{"formula": "Mg₄Sb₂O₉", "sg": "#165", "xc": "DFT-r2SCAN", "bulk modulus B [GPa]": 156}
{"formula": "TbFeSi", "sg": "#129", "xc": "DFT-r2SCAN", "bulk modulus B [GPa]": 93}
{"formula": "MgIn2S4", "sg": "Imma", "xc": "HSEsol", "bulk modulus B [GPa]": 80}
{"formula": "TaNi₆Zn", "sg": "#123", "xc": "DFT-r2SCAN", "bulk modulus B [GPa]": 218}
{"formula": "Zn2Hg2STe3", "sg": "R3m", "xc": "SevenNet-l3i5 (machine-learned potential)", "bulk modulus B [GPa]": 41}
{"formula": "MnRhSn₄", "sg": "#97", "xc": "DFT-r2SCAN", "bulk modulus B [GPa]": 86}
{"formula": "ScP₂O₇", "sg": "#4", "xc": "DFT-r2SCAN", "bulk modulus B [GPa]": 56}
{"formula": "Au5Ni", "sg": "P4/mmm", "xc": "DFT-r2SCAN", "bulk modulus B [GPa]": 161}
{"formula": "Pt₃Ge₂", "sg": "#63", "xc": "DFT-r2SCAN", "bulk modulus B [GPa]": 188}
{"formula": "NiSb₃(PO₄)₆", "sg": "#146", "xc": "r2SCAN+U", "bulk modulus B [GPa]": 72}
{"formula": "In2TeMoO8", "sg": "Cmmm", "xc": "DFT-PBEsol", "bulk modulus B [GPa]": 156}
{"formula": "Y₃AlO₆", "sg": "#146", "xc": "DFT-PBEsol", "bulk modulus B [GPa]": 153}
{"formula": "Ti₇S₁₂", "sg": "#2", "xc": "DFT-r2SCAN", "bulk modulus B [GPa]": 63}
{"formula": "scheelite-type BaWO4", "sg": "I41/a", "xc": "rev-vdW-DF2, under hydrostatic pressure", "bulk modulus B [GPa]": 62, "lab value": "bulk modulus 52 GPa (scheelite, 300 K, powder x-ray diffraction under pressure)"}
{"formula": "Pr2Zn3Ge6", "sg": "Cmcm", "xc": "DFT-r2SCAN", "bulk modulus B [GPa]": 80}
{"formula": "Sr₅CdO₆", "sg": "#12", "xc": "DFT-PBEsol", "bulk modulus B [GPa]": 98}